First-principles data

Formula	Symmetry	Case	Theory	Remark	Result	expt.
MgSn(PO4)2	C2/m	-	HSE06	-	computed min. direct gap 5.01 eV; computed Eg (with SOC) 4.95 eV; computed min. direct gap (incl. SOC) 5.02 eV	-
Ag4In2Al	Cm	-	r2SCAN	-	resistivity–mean free path product along the worst axis 15.1 ×10⁻¹⁶ Ω m²	-
Mg4Rh7Ge6	Im-3m	-	r2SCAN	-	imaginary dielectric function ε2 (interband only) at 3 eV 15; imaginary dielectric function ε2 (interband only) at 5 eV 7.2	-
La2CoP	Amm2	-	r2SCAN	-	real part of the dielectric function at 633 nm 0.87; imaginary dielectric function ε2(633 nm) 15	-
Mg3In2Ga2	P-1	-	r2SCAN	-	occupation n_5s per In atom 1.4; normalized first moment of the occupied In 5s projected density of states about EF -5.38 eV; occupation n_5p per In atom 2.5; normalized first moment of the occupied In 5p projected density of states about EF -3.11 eV; occupation n_4s per Ga atom 1.4; normalized first moment of the occupied Ga 4s projected density of states about EF -5.83 eV	-
Ag6Zn2Ga	C2/c	-	r2SCAN	-	electronic DOS at the Fermi energy 0.26 per eV per atom	-
CdO	Fm-3m	(110) biaxial strain, ε∥ = -2.25%, ε⊥ = 0	PBEsol	without LO-TO splitting	top zone-centre optical mode 313 cm⁻¹	unstrained CdO (rocksalt, Fm-3m): highest zone-centre phonon = 262 cm⁻¹ (infrared measurements)
Ca2Pt4AgGa3	P-4m2	-	r2SCAN	-	E_f -0.83 eV atom⁻¹	-
K2AuP	Cmcm	substitutional Tm impurity at the Au site (Tm_Au), growth conditions giving the lowest defect formation energy	r2SCAN+rVV10 with HSE06 band edges	-	energy of formation for net charge +2 with the electron chemical potential at the VBM 1.72 eV; energy of formation for net charge +1 with the electron chemical potential at the VBM 1.86 eV; energy of formation for net charge 0 with the electron chemical potential at the VBM 2.70 eV; energy of formation for net charge -1 with the electron chemical potential at the VBM 4.52 eV	-
VCr3W2	Amm2	-	WC	-	volume per atom 13.1 Å^3/atom	-
InGaZnO4	P2/m	Al on Ga's site next to interstitial F, an ordered alloy	HSE06	Al_Ga–F_i(+1) can rearrange into a lower defect; Al_Ga–F_i can rearrange into a lower defect; F_i(+1) can rearrange into a lower defect; F_i can rearrange into a lower defect	Eb for Al_Ga^{×} + F_i^{•} → (Al_Ga-F_i)^{•} (isolated defects minus complex) 0.21 eV	-
Ca2MnS3	P-3m1	in the unit cell of Ca2MgS3	MACE-MPA-0 (machine-learned potential)	-	bulk modulus K 64 GPa	-
In	Pm-3n	-	PBEsol	-	density of states N(E) averaged over approximately EF ± 0.2 eV 0.512 states/eV per atom	-
U2(PO4)3	Cc	-	r2SCAN+U	-	mean Bader atomic volume of uranium 16.7 Å^3; mean Bader atomic volume of phosphorus 2.8 Å^3; mean Bader atomic volume of oxygen 17.8 Å^3	-
paratellurite (TeO2)	-	-	HSE06	-	unit cell dimension a 4.861 angstrom; c lattice constant 7.680 angstrom; calculated density 5.843 g/cm^3; ⟨dNN⟩ 1.870 angstrom; minimum first-shell coordination distance d_min of O 1.870 angstrom; d_max from O to its first coordination shell 2.113 angstrom	a = 4.81, c = 7.613 Å (paratellurite, tetragonal), density = 6 g/cm³ (paratellurite, 293 K)
Ga7AlP8	F-43m	P-on-Al antisite defect (P_Al)	r2SCAN with HSE06 band edges	-	0–0 transition energy for electron capture starting from charge state +2 1.26 eV; Franck–Condon shift for electron capture at charge +2 0.27 eV; mean phonon energy of the q → q − 1 electron-capture transition with q = +2 33 meV; lower bound on the electron–phonon coupling strength (Huang–Rhys S) for electron capture at defect charge +2 8.2; classical barrier for electron capture by multiphonon emission at a center of charge +2 0.90 eV; luminescence peak if a centre of charge +2 captures an electron radiatively 0.99 eV	-
Sc3GaAl2N6	P3m1	substitutional C impurity at the N site (C_N) (site 6 of 6), 1 in every 18 substituted	HSE06	-	computed electronic gap between occupied and empty levels 2.154 eV; net spin magnetisation per cell 1 Bohr magnetons; maximum local spin moment 0.355 Bohr magnetons	-
TaCoNiRh	Pmmm	-	r2SCAN	-	elastic constant C44 166 GPa; elastic constant C55 164 GPa; elastic constant C66 180 GPa	-
La2I2Cl	R-3m	-	r2SCAN+rVV10	-	La–Cl nearest-neighbor distance 2.90 angstrom; La–I nearest-neighbor distance 3.25 angstrom	-
HgBr	I4/mmm	-	HSEsol	-	computed bandgap 3.03 eV	-
Fe2Al3Si	Fd-3m	-	r2SCAN	The state that began with all its spins parallel has lost its moments, and lies 39 meV per spin above this order in r2SCAN, which is far less than parallel spins do in the model. So its spins don't follow the model, and none of these values can be relied on	Néel transition temperature 386 K; T_ord (mean field) 577 K; spin wave (SW) bandwidth WSW 318 meV; largest spin-wave velocity 110 km/s	-
InP(001)–PtSi interface	-	-	r2SCAN	-	interface energy per unit area 0.74 J/m2	-
melt-quenched amorphous 56.5SiO2–30.5MgO–13Al2O3 (mol%)	-	-	r2SCAN+rVV10	a learned potential made the glass	vibrational specific heat (harmonic, T = 500 K) 1.01 kJ/(kg K); vibrational specific heat (harmonic, T = 600 K) 1.07 kJ/(kg K)	-
LaLuNi6Cu4	P6/mmm	-	MACE-MPA-0 (machine-learned potential)	-	bulk modulus K 119 GPa	-